hybrid DFT (HSE06) gives sulfur occupying Ge or Si lattice sites at the interface of germanium on (110)-oriented silicon (1.59·10¹⁴ at./cm²) a segregation energy (from the interior of Si) of -0.39 eV, a segregation energy (from the interior of Ge) of 0.01 eV and a partition energy (inside Ge less inside Si) of -0.39 eV.

DFT (r2SCAN) predicts that MnN (C2) has a bulk modulus of 181 GPa. As measured, MnN (I4/mmm) has a bulk modulus of 173 GPa (powder, X-ray diffraction in a diamond anvil cell).

DFT (r2SCAN) gives InAu6La2 (P-3m1) a width of hyperbolic range of 0.00 eV and a mean interband ε2 from 800 to 2500 nm of 43.

r²SCAN+rVV10 gives CdSrBaAs2 (Cmc2_1) a distance to the next valence band of 0.04 eV.

r²SCAN+rVV10 with HSE06 band edges predicts that a Ga-on-Al antisite (GaAl) in Al2GaSb3 (Cc) (4a site (0.0, 0.42, 1.0), most favorable growth conditions for the defect) has a formation energy with Fermi level in mid gap of -0.03 eV.

PET-OMAD-S (machine-learned potential) predicts that SnSr4As (Cmcm) (remark: without LO-TO splitting) has a highest zone-center phonon of 159 cm⁻¹.

r²SCAN with spin–orbit coupling gives In6Ba4O13 (Iba2) (remark: The undoped crystal's own electrons and holes change the coefficient by 10 μV/K or more up to 10¹⁸ per cm³ at 900 K, and the second set's often at heavier doping and lower temperature too. Those values hang on the gap, and on giving electrons and holes the same relaxation time. r2SCAN usually makes a gap too narrow. HSE06 gives these bands a gap of 1.65 eV) a undoped Seebeck coefficient with scattering by density of states (600 K) of -672 μV/K and a undoped Seebeck coefficient with scattering by density of states (900 K) of -445 μV/K.

DFT (r2SCAN) predicts that ScAg5Zn2 (Amm2) has a field gradient Vzz (Sc) of 0.40 ×10²¹ V/m², a field gradient's asymmetry (Sc) of 0.07, a quadrupole coupling size (Sc) of 2.11 MHz and a highest NQR line (Sc) of 0.451 MHz.

r²SCAN+rVV10 predicts that MgRu2O8 (P1) has a shear modulus of 6 GPa and a Young's modulus of 17 GPa.

DFT (r2SCAN) gives Al3Nb4 (I4/mmm) ((001) biaxial strain, ε = -1.5%) a density of states within about 0.2 eV of the Fermi level of 0.833 states/eV per atom, an energy relative to the unstrained cell of 6.837 meV/atom and a mean in-plane stress, positive in tension of -4.016 GPa.

r²SCAN+rVV10 gives ScPd2Te4 (P-3m1) a magnetic moment of 0.00 μB per atom.

DFT (r2SCAN) predicts that HfO2 with a largely disordered HfY overlayer, with 7 O/nm² at the interface (remark: a learned potential made the glass; this method failed its lab check) has an effective work function of 3.322 eV.